First-principles data

HSE06+D3 gives Th3P4-type La3Se4 a Debye temperature of 259 K. In experiments on it, the Debye temperature is 195 K (calorimetric).

PBE0 predicts that LaNi12B6 [Cmc21] has a Debye temperature of 548 K.

r2SCANh predicts that Ca3Al2Si3O12 [Ia-3d] has a Debye temperature of 839 K. In the lab, it shows a Debye temperature of 816 K (single crystal, from elastic constants, mean sound speed from measured single-crystal elastic constants).